Calculated properties

Q: What does r2SCAN meta-GGA give for monoclinic BaMg₃Zn₂ in C2/m, no. 12?
A: The bulk modulus B_0 is 35 GPa.

Q: What does r2SCAN meta-GGA give for monoclinic TlBS₃ in P2₁/c, no. 14?
A: The B/G is 1.95, the longitudinal acoustic velocity is 2.84 km s⁻¹, the v_t is 1.57 km s⁻¹, the mean sound velocity v_m is 1.74 km s⁻¹, the Debye temperature is 185 K and the minimum lattice thermal conductivity is 0.42 W m-1 K-1.

Q: What does r2SCAN+rVV10 give for rhombohedral Na₂ScGaBr₆ in R3, no. 146?
A: The formation energy relative to the convex hull is 64 meV per atom, the cohesive energy per atom is 3.41 eV atom⁻¹ and the density is 3.60 g/cm3.

Task: estimate the r2SCAN+DMFT at 600 K with a fixed double counting, paramagnetic result for orthorhombic YVSi in Pnma, no. 62 (double counting: fixed, bands: r2scan, kelvin: 600).
Answer: gap in the paramagnetic DMFT spectral function 0.0 eV, largest long-lived local moment of the paramagnet along a single axis from dynamical mean-field theory 1.04 Bohr magnetons and largest single-axis instantaneous local moment from dynamical mean-field theory 2.15 Bohr magnetons

Task: estimate the r2SCAN meta-GGA result for hexagonal Sc₂Mn₃Si in P6₃/mmc, no. 194.
Answer: principal component of the electric field gradient at the scandium site -1.44 ×10²¹ V/m², electric field gradient asymmetry η at the scandium nucleus 0.90, Sc quadrupolar coupling constant C_Q (absolute value) 7.68 MHz, highest Sc NQR frequency 1.50 MHz, principal component of the electric field gradient at the manganese site 3.40 ×10²¹ V/m² and electric field gradient asymmetry η at the manganese nucleus 0.82

Task: estimate the DFT (PBEsol) result for PbGe2Te3 in Cm.
Answer: computed minimum vertical band gap 0.716 eV

Task: estimate the r2SCAN meta-GGA result for orthorhombic Y₆In₅Al in Cmmm, no. 65.
Answer: ρλ along the worst axis 23.9 ×10⁻¹⁶ Ω m²

Q: What does r2SCAN+rVV10 give for Al₀.₈₉Si₀.₁₁OxNy glass (N/(N+O) = 0.42) (remark: a learned potential made the glass)?
A: The harmonic vibrational heat capacity per unit mass at 100 K is 0.204 J/g·K, the harmonic vibrational heat capacity per unit mass at 150 K is 0.374 J/g·K, the harmonic vibrational heat capacity per unit mass at 200 K is 0.529 J/g·K, the harmonic vibrational heat capacity per unit mass at 250 K is 0.660 J/g·K, the harmonic vibrational heat capacity per unit mass at 300 K is 0.765 J/g·K and the harmonic vibrational heat capacity per unit mass at 400 K is 0.912 J/g·K.

Q: What does HSE06 hybrid DFT give for Mg on Al's site next to O on N's site in wurtzite AlN in P63mc?
A: The total magnetisation (charge state +1) is 1 Bohr magnetons and the total magnetisation (charge state 0) is 0 Bohr magnetons.

Task: estimate the r2SCAN meta-GGA result for monoclinic La₆Ru₃Te in P2₁/m, no. 11.
Answer: 5d-projected local density of states at the Fermi level per eV per lanthanum atom 0.53, 4f-projected local density of states at the Fermi level per eV per lanthanum atom 0.036, 4d-projected local density of states at the Fermi level per eV per ruthenium atom 0.16, 5s-projected local density of states at the Fermi level per eV per tellurium atom 0.007 and 5p-projected local density of states at the Fermi level per eV per tellurium atom 0.078

Q: What does r2SCAN with HSE06 band edges give for a substitutional Mg impurity at the Ga site in monoclinic BaGa₂Ge₂O₈ in P2₁/c, no. 14 (atomic position 4e: 0.43, 0.08, 0.73) (remark: further charges may be stable)?
A: The charge-state transition level (0/-1) referenced to the VBM is 2.06 eV and the charge-state transition level (0/-1) under the CBM is 3.26 eV.

Task: estimate the r2SCAN meta-GGA result for monoclinic CaIrF₆ in C2/m, no. 12.
Answer: maximum sphere-projected spin moment 0.51 Bohr magnetons

Task: estimate the MACE-MPA-0 (machine-learned potential) result for tetragonal WCuNi₂ in I-4m2, no. 119 (at the lattice parameters of WPtNi₂).
Answer: softest optical mode frequency at q = 0 (negative if unstable) 91.46 cm^-1

Q: What does SevenNet-l3i5 (machine-learned potential) give for B11 TiCu (biaxially strained by -3% in the (110) plane)?
A: The V/N is 13.9 Å3/atom.
As measured, unstrained TiCu (P4/nmm) has a volume of 14.22 Å³/atom (diffraction).

Q: What does r2SCAN+rVV10 give for Cu(001) on Hf-ended SrHfO3(101) (orthorhombic perovskite structure) (remark: this method failed a lab check: a work of adhesion's change between two substrates)?
A: The interfacial work of separation is 1.37 J/m², the effective work of adhesion min(W_sep, 2γ_metal) is 1.37 J/m² and the wetting angle θ is 109 °.

Q: What does TASK give for orthorhombic TaReTe₄ in Amm2, no. 38?
A: The reflectance at 589 nm is 37.91 %, the refractive index at a wavelength of 589 nm is 3.976, the extinction coefficient κ (λ = 589 nm) is 0.924, the refractive index at a wavelength of 193 nm is 1.702 and the extinction coefficient κ (λ = 193 nm) is 2.196.